The electron affinity is 0.92 eV for Nb and 0.75 eV for Mo.